Within BLYP, CdNa2Te2 (P3m1) (remark: doubtful: it includes the strain energy of another functional's geometry) is found to have an E_f of -0.8 eV per atom. CuLaYZn (F-43m) was studied in PET-OMat-S (machine-learned potential), where its E_f equals -0.2 eV per atom. CdCl2-type Cl2Fe was studied in r²SCAN0, where its E_f equals -1.5 eV per atom. When it is measured, the formation enthalpy is -341.8 kJ/mol (298 K, review of thermochemical data). Sc5Os2In4 (Pbam) was studied in r²SCAN+rVV10, where its E_f equals -0.5 eV per atom. Within PET-OMat-S (machine-learned potential), AgAu3Cu2Ga4 (Amm2) is found to have an E_f of -0.1 eV per atom. MgZn3O4 (Pmn21) was studied in DFT-r2SCAN, where its E_f equals -1.9 eV per atom. Within DFT-r2SCAN, PtSc6Se2 (P-62m) is found to have an E_f of -1.1 eV per atom. Within r²SCAN+rVV10, CoCs2S2 (Ibam) is found to have an E_f of -1.1 eV per atom. Within RPA@r²SCAN, Ga2N4SiZn (I-42m) is found to have an E_f of -0.8 eV per atom. Fe3NiSi4 (R3) was studied in DFT-PBEsol, where its E_f equals -0.6 eV per atom. B4Co4Lu (P42/nmc) was studied in DFT-r2SCAN, where its E_f equals -0.4 eV per atom. Within DFT-PBEsol, Ir2Te4Zn (Fd-3m) is found to have an E_f of -0.2 eV per atom.